Calculated properties

1. film of cubic ZrO₂(110) on tetragonal SrWO₄(101): r2SCAN+rVV10 work of separation (WoS) 1.18 J/m^2, shortest interatomic distance across the interface 2.23 Å, potential step due to the interface dipole 0.973 eV
2. CeSn₃ (Pm3̄m): revPBE+D3 isotropic shear modulus 40.6 GPa, polycrystalline Young's modulus E 102 GPa, aggregate Poisson's ratio 0.253, elastic constant C11 108 GPa, elastic constant C12 49.2 GPa, elastic constant C13 49.2 GPa [lab value: Young's modulus = 69 GPa (nanoindentation), C11 = 81 GPa]
3. C₆H₅F (P4₃2₁2): r2SCAN+rVV10 ΔE_hull 192 meV/atom, atomization energy per atom 5.10 eV atom⁻¹, density 1.41 g/cc
4. C16H14BaO8 (C2/c): r2SCAN+rVV10 principal component of the electric field gradient at the barium site 5.89 ×10²¹ V/m², Ba quadrupolar asymmetry parameter η_Q 0.75, unsigned quadrupole coupling constant (QCC) of Ba 33.6 MHz, frequency of the uppermost Ba NQR line 18.3 MHz